{"compound": "hexagonal gallium sesquisulfide", "system": "point defect As_Ga (site 1 of 2), substituted fraction x = 1/12", "method": "PBEsol", "computed max. energy gap near EF [eV]": 1.579, "computed HOMO-LUMO gap [eV]": 1.579, "experiment": "undoped Ga2S3 (monoclinic, Cc): band gap 3.05 eV (single crystal, 300 K, thermoreflectance)"}
{"compound": "Sr2CaIrO6", "space_group": "P21/c", "system": "at 300 K", "method": "r2SCAN", "frequency at 50% cumulative lattice thermal conductivity [cm⁻¹]": 55, "frequency at 90% cumulative lattice thermal conductivity [cm⁻¹]": 129}
{"compound": "Co4Ni", "space_group": "I4/m", "method": "r2SCAN", "volume-normalised absorption cross-section of a small spherical particle in water over 400–700 nm [μm²/μm³]": 13, "volume-normalised absorption cross-section of a small spherical particle in water over 700–1350 nm [μm²/μm³]": 3.6}
{"compound": "AgCuO2", "space_group": "P2/m", "method": "r2SCAN+U", "intraband plasma frequency [eV]": 2.62, "root-mean-square Fermi velocity [×10⁵ m/s]": 3.11, "product of electrical resistivity ρ and carrier mean free path λ [×10⁻¹⁶ Ω m²]": 23.9, "smallest principal plasma frequency [eV]": 1.10, "max. plasma freq. [eV]": 3.66, "ρλ along the most favorable axis [×10⁻¹⁶ Ω m²]": 12.2}
{"compound": "Pt3S2", "space_group": "R-3m", "method": "r2SCAN+rVV10", "lowest optical phonon frequency at Γ [cm⁻¹]": -48, "highest Γ-point phonon frequency without LO–TO splitting [cm⁻¹]": 409}
{"compound": "NiAl(111) (Pm-3m)/AgCuS(100) (Cmcm) junction", "method": "r2SCAN+rVV10", "shortest interatomic distance across the interface [Å]": 2.20, "interface dipole [eV]": -0.411}
{"compound": "Y8CSe3S3", "space_group": "R-3m", "method": "r2SCAN", "remark": "metallic, and in good metals electrons carry most of the heat", "Pugh's ductility index (B/G)": 1.56, "speed of longitudinal sound waves [km/s]": 5.49, "shear-wave speed cs [km/s]": 3.23, "Debye velocity [km/s]": 3.58, "Debye temperature [K]": 373, "lower limit of lattice thermal conductivity [W/m-K]": 0.82}
{"compound": "B2 ScAg", "space_group": "Pm-3m", "method": "r2SCAN", "temperature coefficient of resistivity at 300 K [% per K]": 0.35, "electrical resistivity at 77 K [uOhm cm]": 4.2, "ρ_wire (8 nm, 300 K, best of three axes) [uOhm cm]": 27, "current-weighted carrier mean free path ℓ (300 K) [nm]": 5.1, "Drude lifetime τD at T = 300 K [fs]": 8.4, "κel at 300 K from the Wiedemann–Franz relation [W/m-K]": 36}
{"compound": "Cs3NaMo2O8", "space_group": "P-3m1", "method": "r2SCAN", "rms vibrational amplitude of cesium along a single axis at T = 298 K [Å]": 0.153, "rms vibrational amplitude of sodium along a single axis at T = 298 K [Å]": 0.159, "rms vibrational amplitude of molybdenum along a single axis at T = 298 K [Å]": 0.127, "rms vibrational amplitude of oxygen along a single axis at T = 298 K [Å]": 0.190}
{"compound": "LiKO", "space_group": "R3m", "method": "PBEsol+D3(BJ)", "remark": "doubtful: it includes the strain energy of another functional's geometry", "E_f [eV per atom]": -1.5}
{"compound": "Li3AuCl4", "space_group": "R3m", "method": "PBEsol", "remark": "doubtful", "direction-averaged hole mass mh (harmonic mean) [mₑ]": 3.424}
{"compound": "K4ZnAs2", "space_group": "R-3m", "system": "interstitial H", "method": "r2SCAN+rVV10 with HSE06 band edges", "remark": "further charges may be stable", "(+1/-1) level relative to the valence band maximum [eV]": 0.94, "(+1/-1) level's depth below the conduction band minimum [eV]": 0.49}